BEEF-vdW predicts that rhombohedral Y2Ru3Au in R-3m (using the Y2Ru3Cu cell parameters) has a DOS within ~0.2 eV of EF of 1.120 states/eV per atom.
r²SCAN gives monoclinic HgSnAs in C2 a DOS within ~0.2 eV of EF of 0.358 states/eV per atom.
GGA-PBEsol gives Mg2Ge in P4/nmm a DOS within ~0.2 eV of EF of 0.288 states/eV per atom and an energy relative to the Fm-3m phase of 75.84 meV/atom.
WC gives the (100) surface plane of tetragonal WRuNi2 in I4/mmm (3.6 Å thick) a DOS within ~0.2 eV of EF of 0.922 states/eV per atom.
r²SCAN gives tetragonal DyIrInGa4 in P4/mmm a DOS within ~0.2 eV of EF of 0.662 states/eV per atom, a degree of spin polarisation around EF of -63.25 % and a largest local magnetic moment (spin contribution) of 4.688 Bohr magnetons.
WC predicts that orthorhombic Ti6Cd2Cu in Fmmm (+1.5% uniaxial deformation along [010]) has a DOS within ~0.2 eV of EF of 0.861 states/eV per atom.
LDA gives RuPd5 in C2/m a DOS within ~0.2 eV of EF of 1.649 states/eV per atom.
N12 gives hexagonal hafnium(IV) telluride in P6_3mc (P = 4.5 GPa) a DOS within ~0.2 eV of EF of 0.333 states/eV per atom.
mBEEF gives tetragonal Hf3Co4Ga in P4/mmm a DOS within ~0.2 eV of EF of 0.378 states/eV per atom, a degree of spin polarisation around EF of 53.55 % and a largest local magnetic moment (spin contribution) of 1.154 Bohr magnetons.
r²SCAN gives tetragonal TiVSi in P4/nmm (using the HfVSi cell parameters) a DOS within ~0.2 eV of EF of 0.583 states/eV per atom, a C11 of 134.8 GPa, a C12 of 137.7 GPa, a C13 of 49.92 GPa, a C33 of 264.1 GPa and a C44 of 84.06 GPa.
r²SCAN predicts that RuPt in Pmma (on the lattice of RuRh) has a DOS within ~0.2 eV of EF of 1.357 states/eV per atom, an average Fermi velocity of 3.417 10⁵ m/s, a free-carrier plasma energy averaged over all directions of 6.538 eV and a ρ × λ (directional average) of 5.349 10⁻¹⁶ Ω m².
r2SCAN+rVV10 gives tetragonal NbCoGa2 in P4/mmm ([100] axis strained by -3%, remaining dimensions unchanged) a DOS within ~0.2 eV of EF of 0.396 states/eV per atom, an average Fermi velocity of 4.971 10⁵ m/s, a degree of spin polarisation around EF of 1.33 % and a largest local magnetic moment (spin contribution) of 0.754 Bohr magnetons.
MS2 predicts that cubic Cu3In in Pm-3m has a DOS within ~0.2 eV of EF of 0.282 states/eV per atom and an average Fermi velocity of 11.69 10⁵ m/s.
r²SCAN predicts that orthorhombic CaScZn4 in Pmmm (ε_biax = +2% in the (001) plane, all other strains zero) has a DOS within ~0.2 eV of EF of 0.541 states/eV per atom, an E_strain of 6.896 meV/atom and a mean in-plane stress (negative in compression) of 2.783 GPa.
HSE gives orthorhombic Ru2CuAl6 in Immm a DOS within ~0.2 eV of EF of 0.358 states/eV per atom.
HSE predicts that α′-Ag3In in Pm-3m (-1% uniaxial strain along [111]) has a DOS within ~0.2 eV of EF of 0.244 states/eV per atom and an average Fermi velocity of 14.25 10⁵ m/s.
GGA-PBEsol predicts that the (010) surface of Ba2In2Bi2P in C2/m (10.8 Å film) (remark: doubtful) has a DOS within ~0.2 eV of EF of 0.277 states/eV per atom.
r²SCAN predicts that PtNiGa in P63/mmc (remark: doubtful: the average over energy may be far from the value at the Fermi level itself, and can even change the other way) has a DOS within ~0.2 eV of EF of 0.375 states/eV per atom.
LDA predicts that orthorhombic CaAg3Al2 in Cmmm has a DOS within ~0.2 eV of EF of 0.347 states/eV per atom.
r²SCAN gives the (100) surface plane of tetragonal Ni4Cu3Al in I4/mmm (7.2 Å thick) a DOS within ~0.2 eV of EF of 0.723 states/eV per atom.
r2SCAN+SOC gives CaPt2As in I-42d a DOS within ~0.2 eV of EF of 0.388 states/eV per atom.
vdW-DF2 gives tetragonal Mg6SnAl in P4/mmm (ε_biax = +1.5% in the (100) plane, all other strains zero) a DOS within ~0.2 eV of EF of 0.445 states/eV per atom, an E_strain of 2.537 meV/atom and a mean in-plane stress (negative in compression) of 1.185 GPa.
HSE gives tetragonal YLuHgO2 in I4mm a DOS within ~0.2 eV of EF of 0.166 states/eV per atom.
mBEEF predicts that tetragonal Sr2Pt3AuGa4 in P-4m2 ((001) biaxial strain, ε = +1%) has a DOS within ~0.2 eV of EF of 0.451 states/eV per atom.
MS0 gives Sr2MnMoO6 in I4/m (remark: doubtful) a DOS within ~0.2 eV of EF of 0.231 states/eV per atom, a degree of spin polarisation around EF of -99.48 % and a largest local magnetic moment (spin contribution) of 2.002 Bohr magnetons. In experiments on Sr2MnMoO6 (P21/c), the ordered moment is 4.17 μB (for Mn, 1.8 K, neutron powder diffraction).
GGA-PBEsol predicts that Nb2C in P-3m1 (+3.6% shear strain between [1-100] and [11-20]) has a DOS within ~0.2 eV of EF of 0.480 states/eV per atom, an average Fermi velocity of 2.939 10⁵ m/s, an E_strain of 7.560 meV/atom and a shear stress of 4.910 GPa.
GGA-PBEsol predicts that the (10-11) surface plane of hexagonal YFe6Si6 in P6/mmm (3.7 Å thick) has a DOS within ~0.2 eV of EF of 0.922 states/eV per atom, a degree of spin polarisation around EF of -13.85 % and a largest local magnetic moment (spin contribution) of 2.215 Bohr magnetons.
HSE predicts that tetragonal Ta5Fe in P4/mmm (ε_biax = +2.4% in the (100) plane, all other strains zero) has a DOS within ~0.2 eV of EF of 0.792 states/eV per atom, a degree of spin polarisation around EF of 3.49 %, a largest local magnetic moment (spin contribution) of 2.853 Bohr magnetons, an E_strain of 21.85 meV/atom and a mean in-plane stress (negative in compression) of 8.384 GPa.
r²SCAN gives hexagonal HfMoN2 in P-6m2 (P = 4 GPa) a DOS within ~0.2 eV of EF of 0.348 states/eV per atom.
GGA-PBEsol predicts that Ta2Ru in P4/mmm has a DOS within ~0.2 eV of EF of 0.830 states/eV per atom.
HSE gives tetragonal BaPt2Zn2 in I4/mmm a DOS within ~0.2 eV of EF of 0.267 states/eV per atom.
r²SCAN gives the (100) surface plane of tetragonal LaZr2Ir2 in I4/mmm (9.0 Å thick) a DOS within ~0.2 eV of EF of 1.192 states/eV per atom.